Experimental results

composition & method & unit-cell volume \\
\hline
CuH14C5N2Cl4 (P212121, Z = 4, 298 K, diffraction) & experiment & 1227 Å³, or 11.80 Å³ per atom \\
K2GeF6 (P-3m1, 9 atoms per cell, diffraction) & experiment & 127.2 Å³, or 14.13 Å³ per atom \\
Ca (γ cI2, Im-3m, 2 atoms per cell) & experiment & 89.73 Å³, or 44.87 Å³ per atom \\
Nb3Ge (A15, Pm-3n, 8 atoms per cell, neutron irradiated to 3.4e19 n/cm2, disordered, X-ray diffraction) & experiment & 138.5 Å³, or 17.31 Å³ per atom \\
ThSi2 (AlB2 type, P6/mmm, 3 atoms per cell, low-temperature form) & experiment & 61.13 Å³, or 20.38 Å³ per atom \\
YH2 (β (fluorite), Fm-3m, Z = 4, 300 K) & experiment & 141.4 Å³, or 11.78 Å³ per atom \\
Ba2ZnOsO6 (Fm-3m, Z = 4, powder, 295 K, X-ray diffraction) & experiment & 530.9 Å³, or 13.27 Å³ per atom \\
NdCuSeO (P4/nmm, Z = 2) & experiment & 138.9 Å³, or 17.37 Å³ per atom \\
CrNbSi (Fe2P type, P-62m, Z = 3) & experiment & 126.4 Å³, or 14.05 Å³ per atom \\
RbC6Br4O2 (P212121, 52 atoms per cell, 100 K, diffraction) & experiment & 1024 Å³, or 19.69 Å³ per atom \\
NiSbS (P213, 12 atoms per cell, diffraction) & experiment & 206.4 Å³, or 17.20 Å³ per atom \\
EuZn2As2 (trigonal CaAl2Si2-type, P-3m1, 5 atoms per cell, powder XRD) & experiment & 110.3 Å³, or 22.06 Å³ per atom \\
EuPt4Ge12 (Im-3, 34 atoms per cell, powder, 295 K, Guinier X-ray diffraction) & experiment & 645.8 Å³, or 18.99 Å³ per atom \\
CoPH4ClO3 (Pbca, Z = 8, diffraction) & experiment & 920 Å³, or 11.50 Å³ per atom \\
Cs2V2H2O7 (Pbcm, Z = 4, diffraction) & experiment & 937.5 Å³, or 18.03 Å³ per atom \\
UPb3 (AuCu3 type, Pm-3m, 4 atoms per cell, powder) & experiment & 109.9 Å³, or 27.48 Å³ per atom \\
Cs2TaCl6 (K2PtCl6 type, Fm-3m, Z = 4) & experiment & 1099 Å³, or 30.53 Å³ per atom \\
H11C5N (P21/c, Z = 4, 150 K, diffraction) & experiment & 546.1 Å³, or 8.03 Å³ per atom \\
BiSe (P-3m1, Z = 6, X-ray diffraction) & experiment & 340.7 Å³, or 28.39 Å³ per atom \\
C6H10N2O4 (Ibam, 88 atoms per cell, single crystal, 293 K, single-crystal X-ray diffraction) & experiment & 719.3 Å³, or 8.17 Å³ per atom \\
Mg2Tb (MgZn2 type, P63/mmc, Z = 4, about 32 at.% Tb) & experiment & 309.1 Å³, or 25.76 Å³ per atom \\
UAs2 (P4/nmm, 6 atoms per cell) & experiment & 127.7 Å³, or 21.28 Å³ per atom \\
LiAsF6 (R-3, hexagonal axes, Z = 3, powder XRD) & experiment & 283.9 Å³, or 11.83 Å³ per atom \\
C4H7O8V (P-1, Z = 2, diffraction) & experiment & 397.5 Å³, or 9.94 Å³ per atom \\